At the a calculation of effective masses (r2SCAN on HSE06's structure, without spin-orbit coupling) level, Na<sub>2</sub>CaTa<sub>2</sub>O<sub>7</sub> (I4/mmm) (remark: or more) shows a maximum directional electron effective mass of 50 m₀.
At the PBEsol level, C15 CaAl<sub>2</sub> shows a mean atomic volume of 20.9 A^3/atom. When it is measured, the volume is 21.49 Å³/atom (diffraction).
According to r2SCAN, AlBAs<sub>2</sub> (P-4m2) (+2% (001) biaxial strain) (remark: doubtful) has a m<sub>e</sub>* of 0.27 m₀.
At the r2SCAN level, Ti<sub>3</sub>N (P6<sub>3</sub>22) shows a mean atomic volume of 13.9 A^3/atom.
According to PBE, rock-salt BaSe (Fm-3m) (-1.5% (001) biaxial strain) has a mean atomic volume of 36.2 A^3/atom. In the lab, unstrained BaSe (Fm-3m) shows a volume of 35.94 Å³/atom (diffraction).
According to PET-OMAD-S (machine-learned potential), Be<sub>2</sub>Cd<sub>2</sub>HgTe<sub>5</sub> (R3m) (remark: without LO-TO splitting) has a highest optical phonon frequency at Γ of 480 cm-1.
At the r2SCAN level, chalcopyrite CuInS2 (I-42d) shows an E<sub>form</sub> of -0.64 eV atom⁻¹. Experiment gives it a formation enthalpy of -222 kJ/mol (from 902 to 1,110 K, by Knudsen-cell mass spectrometry).
At the PBEsol level, TaW<sub>2</sub>MoC<sub>4</sub> (Pmm2) shows a resistivity ρ at 300 K of 18.7 micro-ohm cm.
At the optB86b-vdW level, TlAgS (Pnma) shows a mean atomic volume of 23.6 A^3/atom.
At the PBE level, MoP (P-6m2) (at 16 GPa) shows a density of electronic states g(E) within roughly 0.2 eV on either side of the Fermi level of 0.353 states/eV per atom, an average Fermi velocity of 6.720 10⁵ m/s, a Drude plasma energy ħω_p averaged over directions of 5.764 eV, an intraband plasma frequency ω<sub>p</sub> (E ∥ ab) of 5.437 eV, a Drude ħω_p (c-axis component) of 6.367 eV and a mean ρ<sub>0</sub> × λ over crystal directions of 10.79 10⁻¹⁶ Ω m².
At the r2SCAN with independent particles and optB86b-vdW's gap, at long wavelengths level, Sb(NH<sub>2</sub>)S (Immm) shows a long-wavelength birefringence in the independent-particle approximation of 5.144 and a zero-frequency IPA refractive index n(0) of 4.95.
According to r2SCAN+rVV10, RhTeI (P3m1) has an exfoliation energy (E<sub>exf</sub>) of 17.4 meV/Å².